First-principles data

[DFT-r2SCAN] LaScO2S (space group No. 38): formation energy = -3.35 eV/atom
[DFT-r2SCAN] SrZn2Sb2 (space group P-3m1): formation energy = -0.60 eV/atom
[DFT-r2SCAN] H2Si3O5 (space group No. 40): formation energy = -2.23 eV/atom
[r²SCAN+rVV10] CaLa2Pt2 (space group Cmmm): formation energy = -0.96 eV/atom
[DFT-PBE] Sr2Bi3 (space group No. 52): formation energy = -0.71 eV/atom
[DFT-r2SCAN] Cu2Al3 (space group No. 164): formation energy = -0.19 eV/atom
[DFT-r2SCAN] KScHfO4 (space group No. 51): formation energy = -3.34 eV/atom
[DFT-r2SCAN] NaGeTaO5 (space group C2/c): formation energy = -2.50 eV/atom
[DFT-r2SCAN] ScNi (space group Pnma): formation energy = -0.45 eV/atom [measured: ScNi (Pm-3m): formation enthalpy -89.3 kJ/mol, or -0.463 eV per atom (by direct synthesis calorimetry)]
[DFT-r2SCAN] Ni2BeSi (space group P4/mmm): formation energy = -0.43 eV/atom
[HSEsol] K2BrCl (space group No. 227): formation energy = -1.99 eV/atom
[DFT-r2SCAN] MgNiGa (space group Imma): formation energy = -0.37 eV/atom
[DFT-r2SCAN] o'-P2O5 (space group Pnma): formation energy = -2.12 eV/atom [measured: P4O10 (phase not stated): formation enthalpy -2984 kJ/mol, or -2.209 eV/atom (298 K)]
[DFT-r2SCAN] NdRe4Si2 (space group No. 65): formation energy = -0.47 eV/atom
[r²SCAN+rVV10] Sr2Si2I (space group No. 194): formation energy = -0.91 eV/atom
[r²SCAN+D4] cuprous sulfate (space group No. 70): formation energy = -0.99 eV/atom [measured: formation enthalpy -179.6 kcal/mol (298 K)]
[DFT-r2SCAN] Pt4ZnGa2Ge (space group No. 1): formation energy = -0.57 eV/atom
[DFT-r2SCAN] V2PO4F (space group Cc): formation energy = -2.32 eV/atom
[r²SCAN+U] LiBa2MoO6 (space group No. 225): formation energy = -2.48 eV/atom
[DFT-r2SCAN] PdCuBe (space group P4/mmm): formation energy = -0.32 eV/atom
[r²SCAN+D4] GaTeCl (space group No. 58): formation energy = -0.87 eV/atom
[r²SCAN+U] KCoVO4 (space group I-4): formation energy = -2.08 eV/atom
[DFT-PBEsol] RuBe2Al (space group No. 225): formation energy = -0.21 eV/atom
[vdW-DF-cx] CoNi3Si4 (space group No. 11) (remark: doubtful: it includes the strain energy of another functional's geometry): formation energy = -0.56 eV/atom